Hf(0001) (P6₃/mmc) with an YB₆(111) (Pm3̄m) overlayer; r2SCAN+rVV10; work of separation: 3.39 J/m²; shortest distance across: 2.30 Å; contact potential: -0.359 eV
tetragonal Zr₂CoNi₃Si₄ [P4̄m2]; r²SCAN; states at the Fermi level: 0.30 per eV per atom
tetragonal URh₂Ge₂ [I4/mmm]; r²SCAN; nearest neighbours (Rh–Ge): 2.46 Å; nearest neighbours (U–Ge): 3.19 Å
cubic SiC₂N₄ [Pn3̄m]; DD-r2SCANH; calculated widest gap near the Fermi level: 7.481 eV; calculated gap between filled and empty levels: 7.481 eV
monoclinic Sr₄NiRh₂C₅ [C2/m]; r²SCAN; energy of formation: -0.2 eV per atom
Gd(IO3)3 [P21/c]; r²SCAN; shear modulus: 19.9 GPa; Young's modulus: 50.0 GPa; Poisson ratio: 0.26; density: 5.56 g/cm³; hydrostatic bulk modulus: 33.1 GPa; universal anisotropy index: 0.80 [measured: density = 5.7 g/cm³ (single crystal)]
4H SiC(0001)A/MoTe₂(0001) (P6₃/mmc) interface; r2SCAN+rVV10 with HSE06 band edges; valence offset (film less substrate): -1.66 eV; conduction offset (film less substrate): 0.272 eV
tetragonal Ba₂IrSbN [P4/mmm], 121Sb Mössbauer spectrum; r2SCAN+rVV10; isomer shift against InSb (Sb): -0.08 mm/s; quadrupole coupling (Sb): -18.69 mm/s; field gradient Vzz (Sb): 42.6 ×10²¹ V/m²; field gradient's asymmetry (Sb): 0.00
LaLuPt2 [Amm2]; HISS; calculated band gap: 0.0 eV
amorphous Ta₂O₅–Al₂O₃–Nb₂O₅–SiO₂ (56.5 mol% Ta₂O₅, 17.6 mol% Al₂O₃, 11.1 mol% Nb₂O₅, 14.8 mol% SiO₂); r2SCAN+rVV10 (remark: a learned potential made the glass); Cahill-Pohl minimum thermal conductivity at 300 K: 0.79 W/(m K); Cahill-Pohl minimum thermal conductivity at high temperature: 0.85 W/(m K); longitudinal speed of sound: 4.07 km/s; transverse speed of sound: 2.34 km/s
tetragonal Gd₄BiSbO₄ [P4/mmm], 1 + 1 superlattice; r²SCAN; calculated band gap: 0.0 eV
NaBr2Cl [Pnma]; G0W0 with the Bethe-Salpeter equation (from r2SCAN); energy of the lowest direct exciton by G0W0 and the Bethe-Salpeter equation: 2.44 eV; binding energy of the lowest singlet exciton on G0W0's levels: 1.13 eV
L10 MgIn; r²SCAN; phonon energy below which half of the resistivity at 77 K lies: 9.2 meV
Hf3CO2 [Immm]; r²SCAN (remark: without LO-TO splitting); top optical phonon: 713 cm⁻¹
triclinic Sr₃Ga₃N₅ [P1̄], (101̄) surface plane, Sr termination above Ga, from the bulk band edges; r²SCAN; surface electron affinity: 0.8 eV
orthorhombic tungsten phosphide; r2SCAN+rVV10; volume: 14 Å³ per atom [measured: volume = 14.39 Å³/atom (diffraction)]
orthorhombic VAlB₄ [Immm]; r²SCAN; elastic constant (C44): 140 GPa; elastic constant (C55): 142 GPa; elastic constant (C66): 237 GPa
leiteite zinc metaarsenite, dysprosium dopant on a zinc site; r2SCAN+rVV10 with HSE06 band edges (remark: 4f levels left out); transition level above valence band (+1/0): 3.48 eV; transition level below conduction band (+1/0): 1.36 eV; transition level above valence band (0/-1): 3.63 eV; transition level below conduction band (0/-1): 1.22 eV
rhombohedral Tl₃AsS₃ [R3m]; r2SCAN+rVV10; mean phonon frequency (Tl): 44 cm-1; mean phonon frequency (As): 170 cm-1; mean phonon frequency (S): 190 cm-1
topaz (Al₂SiO₄F₂), at 300 K; r²SCAN; median free path (heat carriers): 91 nm; median speed (heat carriers): 5.0 km/s; median lifetime (heat carriers): 15 ps
monoclinic Sr₂CaIn₂As₄ [C2/m]; PET-OMat-S (machine-learned potential); highest zone-centre vibration of the computed cell: 212.8 cm⁻¹
YNi4Ge [Cmmm]; HSE06; volume: 14 Å³ per atom
CuGaS₂(101) (I4̄2d) with a NaBr(110) (Fm3̄m) overlayer, coincidence cell 2; r2SCAN+rVV10; work of separation: 0.482 J/m²; shortest distance across: 2.56 Å; interface dipole: -1.71 eV
trigonal HfMn₈Al₃ [P3m1]; r²SCAN; volume: 14 Å³ per atom